- Cs2TlCu2Cl7 (space group I4/mmm): r2SCAN+rVV10 energy above the convex hull 32 meV atom⁻¹, cohesive energy of the solid 3.18 eV/atom, DOS(E_F) 0.19 per eV per atom, unrenormalised electronic heat capacity coefficient 5.5 mJ/(mol K²), calculated density 4.51 g/cm³, formation energy with SOC -1.387 eV/atom
- W2MoVTe8 (space group P3m1), -0.75% biaxial strain in the (0001) plane: PBEsol+DMFT electronic specific heat coefficient C_el/T 19.49 mJ/(mol K²)
- SrAuSi2 (space group P2_1/m): r2SCAN meta-GGA energy above the convex hull 87 meV atom⁻¹, cohesive energy of the solid 4.12 eV/atom, DOS(E_F) 0.23 per eV per atom, unrenormalised electronic heat capacity coefficient 2.16 mJ/(mol K²), calculated density 6.73 g/cm³, formation energy with SOC -0.496 eV/atom
- Ni5RhGe2 (space group Pbam): r2SCAN meta-GGA energy above the convex hull 37 meV atom⁻¹, cohesive energy of the solid 4.80 eV/atom, DOS(E_F) 0.54 per eV per atom, unrenormalised electronic heat capacity coefficient 10.16 mJ/(mol K²), calculated density 9.70 g/cm³
- diniobium pentoxide (Nb2O5) (space group P2_12_12_1): r2SCAN meta-GGA vibrational contribution to the entropy at 50 K 9.8 J/(mol K), vibrational contribution to the entropy at 100 K 34.3 J/(mol K), vibrational contribution to the entropy at 200 K 88.2 J/(mol K), vibrational contribution to the entropy at 298 K 135.1 J/(mol K), vibrational contribution to the entropy at 600 K 237.3 J/(mol K), vibrational contribution to the entropy at 1000 K 321.3 J/(mol K); vs measured: Nb2O5 (high-temperature form, P2/m): standard entropy 137.2 J/(mol K)
- Ni4AgSn2Sb (space group I4/mmm), on the lattice of Ni4InSn2Sb: PBEsol+DMFT electronic specific heat coefficient C_el/T 15.088 mJ/(mol K²)
- ScHf2Fe (space group Cmcm): r2SCAN meta-GGA energy above the convex hull 111 meV atom⁻¹, cohesive energy of the solid 5.34 eV/atom, DOS(E_F) 0.95 per eV per atom, unrenormalised electronic heat capacity coefficient 8.92 mJ/(mol K²), calculated density 9.60 g/cm³, formation energy with SOC 0.005 eV/atom
- La2BC2 (space group I4/mmm): r2SCAN meta-GGA energy above the convex hull 0.0 meV atom⁻¹, cohesive energy of the solid 6.29 eV/atom, DOS(E_F) 0.28 per eV per atom, unrenormalised electronic heat capacity coefficient 3.30 mJ/(mol K²), calculated density 5.98 g/cm³
- La7Co2Sn3 (space group Cmmm): r2SCAN meta-GGA energy above the convex hull 84 meV atom⁻¹, cohesive energy of the solid 4.40 eV/atom, DOS(E_F) 0.44 per eV per atom, unrenormalised electronic heat capacity coefficient 12.5 mJ/(mol K²), calculated density 6.76 g/cm³, formation energy with SOC -0.503 eV/atom
- HfRh2Al5 (space group I4/mmm): r2SCAN meta-GGA energy above the convex hull 69 meV atom⁻¹, cohesive energy of the solid 5.18 eV/atom, DOS(E_F) 0.48 per eV per atom, unrenormalised electronic heat capacity coefficient 9.12 mJ/(mol K²), calculated density 7.04 g/cm³, formation energy with SOC -0.776 eV/atom
- Ba2ScMoO6 (space group Fm-3m): PBEsol+DMFT electronic specific heat coefficient C_el/T 15.80 mJ/(mol K²)
- CuAgAu (space group C2/m): r2SCAN meta-GGA energy above the convex hull 30 meV atom⁻¹, cohesive energy of the solid 3.42 eV/atom, DOS(E_F) 0.25 per eV per atom, unrenormalised electronic heat capacity coefficient 1.77 mJ/(mol K²), calculated density 13.21 g/cm³, formation energy with SOC -0.034 eV/atom
- HgAs2O6 (space group P-31m): r2SCAN meta-GGA isochoric heat capacity C_V at T = 50 K 27.9 J/(mol K), isochoric heat capacity C_V at T = 100 K 60.3 J/(mol K), isochoric heat capacity C_V at T = 200 K 118.8 J/(mol K), isochoric heat capacity C_V at T = 298 K 158.4 J/(mol K), isochoric heat capacity C_V at T = 600 K 203.4 J/(mol K), isochoric heat capacity C_V at T = 1000 K 216.0 J/(mol K)
- La4Sn3 (space group I-43d): r2SCAN meta-GGA energy above the convex hull 0.0 meV atom⁻¹, cohesive energy of the solid 4.57 eV/atom, DOS(E_F) 0.05 per eV per atom, unrenormalised electronic heat capacity coefficient 0.77 mJ/(mol K²), calculated density 6.34 g/cm³, formation energy with SOC -0.935 eV/atom
- Co4Ni15Ge (space group P4/mmm): r2SCAN meta-GGA energy above the convex hull 30 meV atom⁻¹, cohesive energy of the solid 4.66 eV/atom, DOS(E_F) 0.99 per eV per atom, unrenormalised electronic heat capacity coefficient 46.8 mJ/(mol K²), calculated density 9.19 g/cm³
- tetragonal elemental tantalum (Ta) (space group P-42_1m): r2SCAN meta-GGA volume V at T = 300 K 18.53 Å3/atom, theoretical density at a temperature of 300 K 16.22 g/cm³, bulk modulus K_0 in the static approximation 205 GPa, modulus of hydrostatic compression at a temperature of 0 K 204 GPa, modulus of hydrostatic compression at a temperature of 300 K 202 GPa, C_p(300 K) 24.8 J/(mol K); vs measured: volume 18.44 Å³/atom (295 K, diffraction); Ta (Im-3m): density 16600 kg/m³ (at STP), bulk modulus 190 GPa (adiabatic), heat capacity 25 J/(mol K) (273 to 373 K)
- La4Sn5Si2 (space group P2/m): r2SCAN meta-GGA energy above the convex hull 27 meV atom⁻¹, cohesive energy of the solid 4.51 eV/atom, DOS(E_F) 0.37 per eV per atom, unrenormalised electronic heat capacity coefficient 9.7 mJ/(mol K²), calculated density 6.48 g/cm³, formation energy with SOC -0.751 eV/atom
- Li4SrIn8 (space group I4/mmm): r2SCAN meta-GGA energy above the convex hull 34 meV atom⁻¹, cohesive energy of the solid 2.46 eV/atom, DOS(E_F) 0.31 per eV per atom, unrenormalised electronic heat capacity coefficient 9.6 mJ/(mol K²), calculated density 5.83 g/cm³
- IrCo4Al2 (space group R3m): PBEsol+DMFT electronic specific heat coefficient C_el/T 76.93 mJ/(mol K²)
- CaLa4Ag5 (space group P4/mmm): r2SCAN meta-GGA energy above the convex hull 18 meV atom⁻¹, cohesive energy of the solid 3.48 eV/atom, DOS(E_F) 0.76 per eV per atom, unrenormalised electronic heat capacity coefficient 17.9 mJ/(mol K²), calculated density 6.90 g/cm³
- Ca2Rh2Zn (100) (space group C2/c), 14.1 Å film: PBEsol+DMFT electronic specific heat coefficient C_el/T 4.740 mJ/(mol K²)
- Zr5Si2As (space group I4/mcm): r2SCAN meta-GGA energy above the convex hull 21 meV atom⁻¹, cohesive energy of the solid 6.04 eV/atom, DOS(E_F) 0.80 per eV per atom, unrenormalised electronic heat capacity coefficient 15.12 mJ/(mol K²), calculated density 6.37 g/cm³
- Er5Ni2In4 (space group Pbam): r2SCAN meta-GGA energy above the convex hull 0.0 meV atom⁻¹, DOS(E_F) 0.57 per eV per atom, unrenormalised electronic heat capacity coefficient 14.9 mJ/(mol K²), calculated density 9.50 g/cm³
- Ca4CePa3N8 (space group R-3m): r2SCAN meta-GGA energy above the convex hull 60 meV atom⁻¹, cohesive energy of the solid 6.00 eV/atom, DOS(E_F) 0.32 per eV per atom, unrenormalised electronic heat capacity coefficient 12.2 mJ/(mol K²), calculated density 7.36 g/cm³, formation energy with SOC -1.661 eV/atom
- Sc6Ga2ON (space group Fm-3m): r2SCAN meta-GGA energy above the convex hull 0.0 meV atom⁻¹, cohesive energy of the solid 5.22 eV/atom, DOS(E_F) 0.53 per eV per atom, unrenormalised electronic heat capacity coefficient 12.5 mJ/(mol K²), calculated density 4.42 g/cm³
- Mg2IrZn (space group Pmmn): r2SCAN meta-GGA energy above the convex hull 76 meV atom⁻¹, cohesive energy of the solid 3.33 eV/atom, DOS(E_F) 0.38 per eV per atom, unrenormalised electronic heat capacity coefficient 3.56 mJ/(mol K²), calculated density 8.13 g/cm³, formation energy with SOC -0.316 eV/atom
- MgBe2S3 (space group Imm2): r2SCAN, harmonic upper-to-lower edge frequency ratio of the lowest phonon band gap (r2SCAN, 1 if no gap) 1.04, vibrational zero-point energy at the r²SCAN level 63.5 meV atom⁻¹, vibrational contribution to the entropy at 298 K using the r²SCAN functional 111.0 J/(mol K)
- Sr8Mg (space group I4/mmm): r2SCAN meta-GGA energy above the convex hull 53 meV atom⁻¹, cohesive energy of the solid 1.75 eV/atom, DOS(E_F) 1.10 per eV per atom, unrenormalised electronic heat capacity coefficient 23.31 mJ/(mol K²), calculated density 2.60 g/cm³
- La4RuAu3 (space group Pmm2): PBEsol+DMFT electronic specific heat coefficient C_el/T 13.768 mJ/(mol K²)
- Ti6Sn2ON (space group C2/m): r2SCAN meta-GGA energy above the convex hull 57 meV atom⁻¹, cohesive energy of the solid 5.39 eV/atom, DOS(E_F) 0.66 per eV per atom, unrenormalised electronic heat capacity coefficient 15.5 mJ/(mol K²), calculated density 6.24 g/cm³, formation energy with SOC -1.164 eV/atom
- GeSi5C6 (space group C222): PET-OMAD-S (machine-learned potential) lowest Γ-point phonon frequency excluding acoustic modes (imaginary reported as negative) 240.4 cm⁻¹, coefficient of linear expansion at 300 K averaged over the three principal axes 2.612 ppm/°C, Grüneisen parameter at 300 K 0.730, isobaric heat capacity C_p at T = 300 K 170.6 J/(mol K), 298.15 K entropy 114.96 J/(mol K)
- SrRhZnSn2 (space group P4/nmm): r2SCAN meta-GGA energy above the convex hull 40 meV atom⁻¹, cohesive energy of the solid 3.61 eV/atom, DOS(E_F) 0.41 per eV per atom, unrenormalised electronic heat capacity coefficient 4.85 mJ/(mol K²), calculated density 7.04 g/cm³, formation energy with SOC -0.559 eV/atom